* LiPSe2 (space group Cc): hybrid DFT (HSE06) magnetization M 0.00 μB per atom
* PdRuTh2Sb4 (001) (space group P-4m2): PET-MAD machine learning force field (MLFF) energy of nondissociative N2 adsorption at MLFF-relaxed geometries -0.38 eV
* CdZnS2 (space group P-4m2): PET-OMAD-S (machine-learned potential) isotropic shear modulus μ (Hill approximation) 24.41 GPa, modulus of elasticity (Hill average) 65.32 GPa, elastic modulus C11 105.9 GPa, elastic modulus C12 35.91 GPa, elastic modulus C13 58.13 GPa, elastic modulus C33 89.83 GPa
* cesium tetrafluorobromate (CsBrF4) (space group Immm): DFT (r2SCAN) magnetization M 0.00 μB per atom
* MgInAlO4 (space group R3m): DFT (PBEsol) V/N 11.2 A^3/atom
* GaCo5Fe4 (space group P6_3/mmc): DFT (r2SCAN) density ρ 8.30 g/cm3, energy relative to the most stable decomposition products 88 meV per atom, cohesion energy 4.66 eV per atom, total density of states (TDOS) at E_F 0.14 per eV per atom
* Pb2TlF7 (100) (space group C2/m): r2SCAN+rVV10 surface energy per unit area 0.51 J m⁻²
* SnZrTe (space group P4/nmm): rev-vdW-DF2 magnetization M 0.00 μB per atom
* NaSnAs (space group P63mc): r2SCAN+rVV10 theoretical Kane energy E_P of the lowest direct interband transition 2.45 eV, theoretical absorption onset offset E_onset − E_g 1.00 eV
* tungsten (W): DFT (PBEsol) density of states within about 0.4 eV of the Fermi energy 0.482 states/eV per atom, isotropic shear modulus μ (Hill approximation) 157.2 GPa, modulus of elasticity (Hill average) 406.3 GPa, elastic modulus C11 548.4 GPa, elastic modulus C12 214.9 GPa, elastic modulus C44 151.1 GPa; vs experiment: shear modulus = 160 GPa (bcc, polycrystal), Young's modulus = 411 GPa (isotropic), C11 = 501 GPa (cubic, single crystal, 293 K), C12 = 203 GPa (bcc, single crystal), C44 = 160.72 GPa (bcc, single crystal, 300 K, adiabatic)
* osmium disulfide (OsS2) (space group Pnnm): DFT (LDA) V/N 15.2 A^3/atom; vs experiment: OsS2 (Pa-3): volume = 14.79 Å³/atom (diffraction)
* BeThGe (space group P6_3/mmc): DFT (PBEsol) electrical resistivity of a square nanowire 8 nm wide at 300 K (with SOC) 44.0 μΩ cm
* Hf2LuCN (space group P3m1): DFT (r2SCAN) magnetization M 0.08 μB per atom
* InScN2 (space group P3m1): PET-OMat-S (machine-learned potential) isotropic shear modulus μ (Hill approximation) 45.17 GPa, modulus of elasticity (Hill average) 120.6 GPa, elastic modulus C11 201.1 GPa, elastic modulus C12 102.8 GPa, elastic modulus C13 100.5 GPa, elastic modulus C33 126.2 GPa
* Mg4GeSiO8 (space group P3m1), +1.6% uniaxial strain along [0001], other dimensions held: HSE06@PBE theoretical lowest direct band-gap energy E_dir 5.754 eV
* TiWC2 (space group Pmm2): DFT (r2SCAN) lowest zone-center optical phonon frequency (negative if imaginary) 133.4 1/cm
* CuCsH2S2 (space group P2_1/c): r2SCAN+rVV10 density ρ 3.08 g/cm3, energy relative to the most stable decomposition products 63 meV per atom, cohesion energy 3.16 eV per atom
* Cu2BaSe2 (space group I4/mmm): hybrid DFT (HSE06) theoretical energy band gap 1.21 eV; vs experiment: Cu2BaSe2 (Pnma): band gap = 1.63 eV (diffuse reflectance)
* Be2Ni2Hf (space group I4/mmm): DFT (r2SCAN) ΔH_f -0.28 eV per atom
* InO (space group I4/mmm): hybrid DFT (HSE06) theoretical energy band gap 1.63 eV
* ZnHgS2 (space group P3m1), at 1 GPa: DFT (LDA) hole conductivity effective mass (directional harmonic mean) 0.157 m0
* Fe4O5 (space group Cmcm): DFT (r2SCAN) largest local moment 3.61 μB, magnetization 0.00 T, energy of the lowest non-ferromagnetic order relative to the ferromagnetic state -93 meV per magnetic atom
* bismuth tellurochloride (BiTeCl) (space group P6_3mc), +4.5% biaxial strain in the (0001) plane: GW (G₀W₀@PBE) theoretical lowest direct band-gap energy E_dir 1.364 eV; vs experiment: BiTeCl (P63mc): band gap = 0.77 eV (an absorption edge that doping may raise slightly, at 5 K, by infrared transmission, on thin flakes)
* MgGeTe2 (space group R-3m): HSE06+D3 ΔH_f -0.51 eV per atom